Calculated properties

C54 TiSi2, +2% biaxial strain in the (001) plane; PW91; near-Fermi-level density of states (DOS, window half-width ≈ 0.2 eV) 0.362 states/eV per atom
Pt3Zn in No. 221, on the lattice of Pt3Sn; GGA-PBEsol; near-Fermi-level density of states (DOS, window half-width ≈ 0.2 eV) 0.988 states/eV per atom; Fermi-surface average of vF 3.991 10⁵ m/s; intraband plasma frequency ωp (isotropic average) 5.992 eV; mean ρ0 × λ over crystal directions 6.967 10⁻¹⁶ Ω m²
MoP in No. 109; WC; near-Fermi-level density of states (DOS, window half-width ≈ 0.2 eV) 0.594 states/eV per atom; Fermi-surface average of vF 4.070 10⁵ m/s
TiNi2Sn in No. 225, at 8 GPa; GGA-PBEsol; near-Fermi-level density of states (DOS, window half-width ≈ 0.2 eV) 0.621 states/eV per atom; Fermi-surface average of vF 3.187 10⁵ m/s; polycrystalline shear modulus in the Voigt-Reuss-Hill approximation 50.25 GPa; E_VRH 139.6 GPa; C11 235.2 GPa; C12 197.9 GPa
Zr2HfCN2 in I4/mmm, on the lattice of Ti2HfCN2; WC; near-Fermi-level density of states (DOS, window half-width ≈ 0.2 eV) 0.235 states/eV per atom
epsilon-ZrH2 in No. 139; GGA-PBEsol; near-Fermi-level density of states (DOS, window half-width ≈ 0.2 eV) 0.196 states/eV per atom; Fermi-surface average of vF 4.738 10⁵ m/s; E_VRH 92.82 GPa; C11 242.3 GPa; C12 98.16 GPa; C13 114.9 GPa
VNbN2 in No. 187, on the lattice of HfNbN2; GGA-PBEsol; near-Fermi-level density of states (DOS, window half-width ≈ 0.2 eV) 0.425 states/eV per atom; Fermi-surface average of vF 2.788 10⁵ m/s; intraband plasma frequency ωp (isotropic average) 2.896 eV; Drude ħω_p (ab-plane component) 2.779 eV; intraband plasma frequency ωp (E ∥ c) 3.116 eV; mean ρ0 × λ over crystal directions 17.99 10⁻¹⁶ Ω m²
InCuNiSn in Pmn21; rev-vdW-DF2; near-Fermi-level density of states (DOS, window half-width ≈ 0.2 eV) 0.387 states/eV per atom
B2 LiHg; GGA-PBEsol; near-Fermi-level density of states (DOS, window half-width ≈ 0.2 eV) 0.293 states/eV per atom; Fermi-surface average of vF 11.96 10⁵ m/s; polycrystalline shear modulus in the Voigt-Reuss-Hill approximation 19.73 GPa; E_VRH 50.70 GPa; C11 51.97 GPa; C12 33.03 GPa
Pt2Si in I4/mmm, at 3 GPa; r²SCAN; near-Fermi-level density of states (DOS, window half-width ≈ 0.2 eV) 0.234 states/eV per atom; Fermi-surface average of vF 11.15 10⁵ m/s
CsCl-type BeNi; GGA-PBEsol; near-Fermi-level density of states (DOS, window half-width ≈ 0.2 eV) 0.478 states/eV per atom; Fermi-surface average of vF 4.577 10⁵ m/s; polycrystalline shear modulus in the Voigt-Reuss-Hill approximation 99.90 GPa; E_VRH 256.4 GPa; C11 270.3 GPa; C12 160.7 GPa; vs experimental value: Young's modulus = 186 GPa
ScCu2Si2 in No. 139; r²SCAN; near-Fermi-level density of states (DOS, window half-width ≈ 0.2 eV) 0.206 states/eV per atom
TaSiC2 in No. 156; WC; near-Fermi-level density of states (DOS, window half-width ≈ 0.2 eV) 0.515 states/eV per atom; Fermi-surface average of vF 3.188 10⁵ m/s
Ti2AlN in P63/mmc, +2.4% biaxial strain in the (0001) plane, other dimensions held; revPBE; near-Fermi-level density of states (DOS, window half-width ≈ 0.2 eV) 0.498 states/eV per atom
NiCu4, (001) film, about 11 Å thick ({311} on the underlying cubic axes), with Ag for the outermost Cu; BLYP; near-Fermi-level density of states (DOS, window half-width ≈ 0.2 eV) 0.464 states/eV per atom
rock-salt ZrN in Fm-3m, -1% biaxial strain in the (001) plane; r²SCAN; near-Fermi-level density of states (DOS, window half-width ≈ 0.2 eV) 0.319 states/eV per atom; Fermi-surface average of vF 10.51 10⁵ m/s; intraband plasma frequency ωp (isotropic average) 9.035 eV; Drude ħω_p (ab-plane component) 9.085 eV; intraband plasma frequency ωp (E ∥ c) 8.933 eV; mean ρ0 × λ over crystal directions 6.587 10⁻¹⁶ Ω m²; vs experimental value: ZrN (Fm-3m): plasma energy = 8.07 eV (film, 295 K, Drude-Lorentz fit to published optical spectra), plasma energy = 8.08 eV (film, Drude-Lorentz fit to a published dielectric function), plasma energy = 7.66 eV (film, 295 K, Drude-Lorentz fit to published optical spectra)
Al, at 6 GPa; GGA-PBEsol; near-Fermi-level density of states (DOS, window half-width ≈ 0.2 eV) 0.373 states/eV per atom; Fermi-surface average of vF 14.68 10⁵ m/s; intraband plasma frequency ωp (isotropic average) 12.39 eV; mean ρ0 × λ over crystal directions 5.005 10⁻¹⁶ Ω m²; vs experimental value: Al (Fm-3m) at ambient pressure: plasma energy = 15 eV, product of resistivity and mean free path = 7.6 10⁻¹⁶ Ω m² (single crystal, by Fuchs' model, residual resistivity against thickness)
MoTaC2 in No. 164; r²SCAN; near-Fermi-level density of states (DOS, window half-width ≈ 0.2 eV) 0.560 states/eV per atom; Fermi-surface average of vF 4.000 10⁵ m/s
MnP-type PdGe in Pnma, -1.5% uniaxial strain along [001]; r²SCAN+rVV10 (remark: doubtful: the k-mesh, or the interpolation on it, may be too coarse); near-Fermi-level density of states (DOS, window half-width ≈ 0.2 eV) 0.229 states/eV per atom
ZrPtGe2 in Pmn21, (100) surface, 6.1 Å film; GGA-PBEsol; near-Fermi-level density of states (DOS, window half-width ≈ 0.2 eV) 0.496 states/eV per atom
rock-salt ZrC in Fm-3m, at 2 GPa; GGA-PBE; near-Fermi-level density of states (DOS, window half-width ≈ 0.2 eV) 0.153 states/eV per atom; Fermi-surface average of vF 5.615 10⁵ m/s; intraband plasma frequency ωp (isotropic average) 3.165 eV; mean ρ0 × λ over crystal directions 31.33 10⁻¹⁶ Ω m²
Ti2Cd in No. 139, on the lattice of Ti2Pd; GGA-PBEsol; near-Fermi-level density of states (DOS, window half-width ≈ 0.2 eV) 0.960 states/eV per atom; Fermi-surface average of vF 2.827 10⁵ m/s; intraband plasma frequency ωp (isotropic average) 4.031 eV; Drude ħω_p (ab-plane component) 4.355 eV; intraband plasma frequency ωp (E ∥ c) 3.290 eV; mean ρ0 × λ over crystal directions 10.92 10⁻¹⁶ Ω m²
CdGe2HfO5 in P3m1, on the lattice of ZnGe2HfO5; rev-vdW-DF2; near-Fermi-level density of states (DOS, window half-width ≈ 0.2 eV) 0.140 states/eV per atom
LiAg2Al in No. 225; LAK; near-Fermi-level density of states (DOS, window half-width ≈ 0.2 eV) 0.275 states/eV per atom; Fermi-surface average of vF 12.36 10⁵ m/s